DFT results

Mo3VS2Se6 [No. 156], same cell size and shape as Hf3VS2Se6 by PBEsol+DMFT -> Sommerfeld coefficient γ 67.12 mJ/(mol K²)
YNi4Zn8 [No. 139] by r2SCAN, harmonic, at constant volume -> lattice specific heat at 298 K in the harmonic approximation (r2SCAN) 307 J/(mol K)
monoclinic As2Se3 by r2SCAN+rVV10 -> vibrational entropy S_vib at T = 50 K 33.0 J/(mol K), vibrational entropy S_vib at T = 100 K 80.0 J/(mol K), vibrational entropy S_vib at T = 200 K 149.5 J/(mol K), vibrational entropy S_vib at T = 298 K 195.5 J/(mol K), vibrational entropy S_vib at T = 600 K 280.0 J/(mol K), vibrational entropy S_vib at T = 1000 K 343.5 J/(mol K) [experiment: standard entropy = 193.8 J/(mol K) (298.15 K, integration of heat capacity measured from very low temperatures)]
YCu2As2O4Te2 [No. 12] by r2SCAN -> energy above the convex hull 85 meV/atom, crystal binding energy relative to isolated atoms 4.43 eV/atom, D(EF) 0.18 per eV per atom, bare Sommerfeld coefficient 4.8 mJ/(mol K²), density 5.77 g/cm³, energy of formation including the spin-orbit interaction -1.377 eV/atom
In3Al2As5 [I-4m2] by r2SCAN -> minimum optical phonon frequency ω_min at the Γ point (imaginary modes negative) 47.22 cm⁻¹, mean coefficient of linear thermal expansion at room temperature 4.297 ppm/°C, Grüneisen coefficient at a temperature of 300 K 0.569, Cp(300 K) 231.4 J/(mol K), S_298.15 343.5 J/(mol K)
DyZnPO [No. 166] by r2SCAN -> vibrational entropy S_vib at T = 50 K 9.6 J/(mol K), vibrational entropy S_vib at T = 100 K 33.2 J/(mol K), vibrational entropy S_vib at T = 200 K 76.4 J/(mol K), vibrational entropy S_vib at T = 298 K 109.2 J/(mol K), vibrational entropy S_vib at T = 600 K 174.0 J/(mol K), vibrational entropy S_vib at T = 1000 K 223.6 J/(mol K)
Bi2In4S9 [No. 11] by r2SCAN+rVV10 -> vibrational entropy S_vib at T = 50 K 80 J/(mol K), vibrational entropy S_vib at T = 100 K 194 J/(mol K), vibrational entropy S_vib at T = 200 K 384 J/(mol K), vibrational entropy S_vib at T = 298 K 516 J/(mol K), vibrational entropy S_vib at T = 600 K 766 J/(mol K), vibrational entropy S_vib at T = 1000 K 956 J/(mol K)
Ba2PI [No. 166], element: Ba by r2SCAN+rVV10, harmonic -> r2SCAN ratio of the top to the bottom of the first phonon gap (1 if gapless) 1.25, phonon zero-point energy computed with the r2SCAN functional 19.4 meV/atom, entropy of lattice vibrations at 298 K at the r2SCAN level 184.8 J/(mol K), average vibrational frequency of Ba (r2SCAN) 83 cm⁻¹, ⟨F⟩_Ba (r²SCAN) 63 N/m, square root of the one-axis MSD of barium atoms at 0 K calculated with the r²SCAN functional 0.0415 Å
cubic SrF2 [Fm-3m] by r2SCAN -> mean coefficient of linear thermal expansion at room temperature 16.32 ppm/°C, Grüneisen coefficient at a temperature of 300 K 1.601, Cp(300 K) 69.24 J/(mol K), S_298.15 80.19 J/(mol K) [experiment: linear thermal expansion coefficient = 19 10⁻⁶/K (295 K), Grüneisen parameter = 1.62 (298 K, from thermal expansion, thermal and elastic data), heat capacity = 70 J/(mol K) (298 K), standard entropy = 82.13 J/(mol K) (298 K)]
Ba6Rh2PdAu [No. 146] by r2SCAN -> energy above the convex hull 61 meV/atom, crystal binding energy relative to isolated atoms 3.41 eV/atom, D(EF) 0.66 per eV per atom, bare Sommerfeld coefficient 15.5 mJ/(mol K²), density 5.69 g/cm³, energy of formation including the spin-orbit interaction -0.344 eV/atom
NdEr3S6 [No. 11] by r2SCAN -> vibrational entropy S_vib at T = 50 K 34 J/(mol K), vibrational entropy S_vib at T = 100 K 106 J/(mol K), vibrational entropy S_vib at T = 200 K 231 J/(mol K), vibrational entropy S_vib at T = 298 K 320 J/(mol K), vibrational entropy S_vib at T = 600 K 487 J/(mol K), vibrational entropy S_vib at T = 1000 K 613 J/(mol K)
Ca2Co2GeN [Immm] by r2SCAN -> energy above the convex hull 40 meV/atom, crystal binding energy relative to isolated atoms 4.28 eV/atom, D(EF) 0.24 per eV per atom, bare Sommerfeld coefficient 3.36 mJ/(mol K²), density 4.57 g/cm³